DFT results

Compound; Space group; System; Theory; Remark; Result; experiment
PdNi3Si8; Pm-3m; -; r2SCAN; -; "mean linear thermal expansion coefficient at 300 K 10.40 10⁻⁶/K; mean Grüneisen parameter at 300 K 1.800; heat capacity at constant pressure at 300 K 266.6 J/(mol K); entropy at 298.15 K 275.0 J/(mol K)"; -
Zn2Au10Ca; Fmmm; -; r2SCAN; -; "energy above hull 22 meV/atom; cohesive energy 3.29 eV/atom; states at Fermi level 0.27 per eV per atom; unenhanced Sommerfeld coefficient 8.2 mJ/(mol K²); density 14.9 g/cm³; formation energy with spin-orbit coupling -0.274 eV/atom"; -
Bi3Se4; R-3m; -; r2SCAN+rVV10, harmonic; -; "top of the phonon spectrum by r2SCAN 159 cm⁻¹; vibrational entropy at 298 K by r2SCAN 338.1 J/(mol K); frequency of the most imaginary phonon by r2SCAN with dispersion forces (negative, or 0 if there is none) 0 cm⁻¹"; standard entropy 349.5 J/(mol K) (powder, 298 K, EMF of concentration cells)
Ir7Ru3Fe2; Fmmm; -; r2SCAN; -; "energy above hull 44 meV/atom; cohesive energy 6.56 eV/atom; states at Fermi level 0.83 per eV per atom; unenhanced Sommerfeld coefficient 23.5 mJ/(mol K²); density 17.72 g/cm³; formation energy with spin-orbit coupling -0.060 eV/atom"; -
pentlandite-type RuCo8S8; -; -; r2SCAN; -; "energy above hull 17 meV/atom; cohesive energy 4.45 eV/atom; states at Fermi level 0.33 per eV per atom; unenhanced Sommerfeld coefficient 13.1 mJ/(mol K²); density 5.80 g/cm³"; -
ZrNi2Si2; I4/mmm; at 10 GPa; PBEsol+DMFT; -; electronic heat capacity coefficient γ 6.110 mJ/(mol K²); -
RuCaSrBaO6; F-43m; -; PBEsol+DMFT; not the ground state; electronic heat capacity coefficient γ 53.96 mJ/(mol K²); -
amorphous Zn54Mg27Al19 oxide; -; -; r2SCAN+rVV10; a learned potential made the glass; "vibrational entropy at 300 K 2.36 k_B per atom; zero-point energy 68.8 meV/atom"; -
FeRb4Se4; P42/nmc; -; r2SCAN+rVV10; -; "energy above hull 70 meV/atom; cohesive energy 3.17 eV/atom; states at Fermi level 0.26 per eV per atom; unenhanced Sommerfeld coefficient 5.49 mJ/(mol K²); density 3.76 g/cm³"; -
Ru2CaP2; I4/mmm; -; PBEsol; -; "mean linear thermal expansion coefficient at 300 K 10.76 10⁻⁶/K; mean Grüneisen parameter at 300 K 1.556; heat capacity at constant pressure at 300 K 112.25 J/(mol K); entropy at 298.15 K 121.90 J/(mol K)"; -
Ga4CdSb4S; R3m; -; r2SCAN+rVV10; -; "vibrational entropy (50 K) 62 J/(mol K); vibrational entropy (100 K) 151 J/(mol K); vibrational entropy (200 K) 288 J/(mol K); vibrational entropy (298 K) 379 J/(mol K); vibrational entropy (600 K) 548 J/(mol K); vibrational entropy (1000 K) 675 J/(mol K)"; -
ZnPtPdTi; F-43m; -; r2SCAN; -; "energy above hull 53 meV/atom; cohesive energy 4.73 eV/atom; states at Fermi level 0.67 per eV per atom; unenhanced Sommerfeld coefficient 6.36 mJ/(mol K²); density 11.64 g/cm³; formation energy with spin-orbit coupling -0.739 eV/atom"; -
Pa2S3; Pnma; -; r2SCAN; -; "energy above hull 0.0 meV/atom; cohesive energy 6.22 eV/atom; states at Fermi level 0.52 per eV per atom; unenhanced Sommerfeld coefficient 6.15 mJ/(mol K²); density 8.59 g/cm³; formation energy with spin-orbit coupling -1.906 eV/atom"; -
Ni3Pt(010) surface; C2/m; film 5.2 angstroms in thickness; PBEsol+DMFT; -; electronic heat capacity coefficient γ 85.32 mJ/(mol K²); -
RbOH·H2O; Cmc21; -; r2SCAN; -; "vibrational entropy (50 K) 17.4 J/(mol K); vibrational entropy (100 K) 45.6 J/(mol K); vibrational entropy (200 K) 87.0 J/(mol K); vibrational entropy (298 K) 117.0 J/(mol K); vibrational entropy (600 K) 181.8 J/(mol K); vibrational entropy (1000 K) 240.0 J/(mol K)"; -
CrNbSi; Pnma; -; r2SCAN; -; "energy above hull 0.0 meV/atom; cohesive energy 5.35 eV/atom; states at Fermi level 0.25 per eV per atom; unenhanced Sommerfeld coefficient 1.77 mJ/(mol K²); density 6.52 g/cm³"; CrNbSi (Fe2P type, P-62m): density 6.6 g/cm³ (direct density measurement)
WMn2Sr3O9; P-3m1; -; r2SCAN; -; "energy above hull 0.0 meV/atom; cohesive energy 5.78 eV/atom; states at Fermi level 0.03 per eV per atom; unenhanced Sommerfeld coefficient 0.9 mJ/(mol K²); density 6.37 g/cm³; formation energy with spin-orbit coupling -2.750 eV/atom"; -
V3SSe5; Cm; constrained to the Mo3SSe5 lattice; PBEsol+DMFT; -; electronic heat capacity coefficient γ 40.131 mJ/(mol K²); -
PtCoW2Nb4; R-3m; -; PBEsol+DMFT; -; electronic heat capacity coefficient γ 43.080 mJ/(mol K²); -
alpha-AlF3; R-3c; -; PBEsol; -; "mean linear thermal expansion coefficient at 300 K 20.15 10⁻⁶/K; thermal expansion coefficient across the c axis at 300 K 28.93 10⁻⁶/K; thermal expansion coefficient along the c axis at 300 K 2.599 10⁻⁶/K; mean Grüneisen parameter at 300 K 0.704; heat capacity at constant pressure at 300 K 75.88 J/(mol K); entropy at 298.15 K 68.60 J/(mol K)"; heat capacity 17.96 cal/(mol K) (298 K), standard entropy 66.4 J/(mol K) (hexagonal, 298 K)
Y3Pd2CuAl3; P-62m; -; r2SCAN; -; "energy above hull 0.0 meV/atom; cohesive energy 4.69 eV/atom; states at Fermi level 0.50 per eV per atom; unenhanced Sommerfeld coefficient 10.62 mJ/(mol K²); density 5.91 g/cm³"; -
Sn8NiCa4; Pmm2; -; r2SCAN; -; "energy above hull 83 meV/atom; cohesive energy 3.45 eV/atom; states at Fermi level 0.49 per eV per atom; unenhanced Sommerfeld coefficient 15.1 mJ/(mol K²); density 5.70 g/cm³; formation energy with spin-orbit coupling -0.446 eV/atom"; -
α-Ti; P63/mmc; (10-10) plane strained biaxially by -2.4%; PBEsol+DMFT; -; electronic heat capacity coefficient γ 3.239 mJ/(mol K²); unstrained Ti (hcp, P63/mmc): Sommerfeld coefficient 3.35 mJ/(mol K²) (specific heat)
TaRuCu4; F-43m; -; PBEsol+DMFT; -; electronic heat capacity coefficient γ 9.648 mJ/(mol K²); -
Nb3B2; P4/mbm; -; r2SCAN; -; "isochoric heat capacity (50 K) 7.5 J/(mol K); isochoric heat capacity (100 K) 36.5 J/(mol K); isochoric heat capacity (200 K) 77.5 J/(mol K); isochoric heat capacity (298 K) 97.5 J/(mol K); isochoric heat capacity (600 K) 116.5 J/(mol K); isochoric heat capacity (1000 K) 121.5 J/(mol K)"; -
FeNiS4; P21/c; -; PBEsol+DMFT at 600 K with a fixed double counting; -; "magnetic ions' share of the states at the poorer edge of the gap by DMFT, taken as 0 if there is no gap or a wide band sets it 0.00 %; electronic heat capacity coefficient by DMFT 18.6 mJ/(mol K²)"; -
PdNbGe; I4/mmm; -; PBEsol+DMFT; -; electronic heat capacity coefficient γ 3.594 mJ/(mol K²); -
TaDy3O7; C2221; -; r2SCAN; -; "vibrational entropy (50 K) 22 J/(mol K); vibrational entropy (100 K) 70 J/(mol K); vibrational entropy (200 K) 167 J/(mol K); vibrational entropy (298 K) 246 J/(mol K); vibrational entropy (600 K) 414 J/(mol K); vibrational entropy (1000 K) 548 J/(mol K)"; -
delta′-Ti2N; I41/amd; -; r2SCAN; -; "isochoric heat capacity (50 K) 5.4 J/(mol K); isochoric heat capacity (100 K) 21.3 J/(mol K); isochoric heat capacity (200 K) 44.7 J/(mol K); isochoric heat capacity (298 K) 57.0 J/(mol K); isochoric heat capacity (600 K) 69.3 J/(mol K); isochoric heat capacity (1000 K) 72.9 J/(mol K)"; -
ScNiZn2; Cmcm; -; r2SCAN; -; "energy above hull 10 meV/atom; cohesive energy 3.31 eV/atom; states at Fermi level 0.53 per eV per atom; unenhanced Sommerfeld coefficient 5.00 mJ/(mol K²); density 6.46 g/cm³"; -
RhMo2Nb3; P4/mmm; -; r2SCAN; -; "energy above hull 23 meV/atom; cohesive energy 6.23 eV/atom; states at Fermi level 0.56 per eV per atom; unenhanced Sommerfeld coefficient 7.98 mJ/(mol K²); density 9.63 g/cm³"; -
Sr3IrIn3; C2/m; -; r2SCAN; -; "energy above hull 37 meV/atom; cohesive energy 3.31 eV/atom; states at Fermi level 0.60 per eV per atom; unenhanced Sommerfeld coefficient 9.87 mJ/(mol K²); density 6.16 g/cm³; formation energy with spin-orbit coupling -0.495 eV/atom"; -